First-principles data

formula; symmetry; system; theory; remark; result; expt.
Na2Mo3Te3O16; C2; -; DFT (r2SCAN); -; compression modulus 35 GPa; -
ThSb2; P4/nmm; -; r2SCAN+rVV10; -; "unscreened Drude plasma energy 4.53 eV; lowest principal unscreened plasma frequency 2.77 eV; lowest plasmon frequency 15.25 eV; fraction of incident sunlight absorbed by an opaque specimen 48 %; luminous transmittance T_lum for a 10 nm thin film 28 %; hyperbolic window width 0.00 eV"; -
I4/m Ga2Te5(100)/Pnnm Bi2O2S(021) stack; -; -; r2SCAN+rVV10; -; "work per unit area to separate the interface into two free surfaces 0.21 J/m²; minimum interfacial distance 3.37 Å; dipole potential step across the interface -0.12 eV"; -
Ag3VO4 (silver orthovanadate); C2/c; -; DFT (r2SCAN); -; average longitudinal optical (LO) phonon energy 34 meV; -
beta-chromium phosphate; Cmcm; ferromagnetic (010) sheets with alternating magnetization; DFT-PBEsol; -; average volume per atom 10.2 Å³/atom; CrPO4 (Imma): volume = 11.74 Å³/atom (diffraction)
MgCd2Sn; P4/mmm; -; LAK; doubtful; mean Fermi speed 11.51 10⁵ m/s; -
CaAgSn2Te4; P2/m; -; r2SCAN+rVV10; -; Fermi-level density of states 0.24 per eV per atom; -
C2H6N4S; C2/c; -; r2SCAN + SOC; -; "VB spin splitting 0.00 meV; valence-band spin-splitting coefficient α 0.00 eV Å; conduction-electron spin splitting 0.00 meV; spin-splitting strength α in the conduction band 0.00 eV Å"; -
Ti4ZnC2Sb; P-6m2; -; DFT (r2SCAN); -; ρλ along the worst axis 54.2 ×10⁻¹⁶ Ω m²; -
CdGa2SnAs4; I-4; -; DFT (r2SCAN); -; formation energy from the elements -0.31 eV/atom; -
NbW2Mo8; C2/m; -; hybrid DFT (HSE06); -; calculated band-gap energy 0.00 eV; -
Ni2Cu3; Immm; -; DFT-PBEsol; -; "mean density of states in a window of roughly ±0.2 eV centred on EF 1.018 states/eV per atom; spin polarization P close to the Fermi level -12.23 %; Voigt–Reuss–Hill shear modulus 76.30 GPa; VRH Young's modulus 202.3 GPa; maximum spin magnetic moment on a single atom 0.066 μB; Poisson's ratio (Hill) 0.326"; -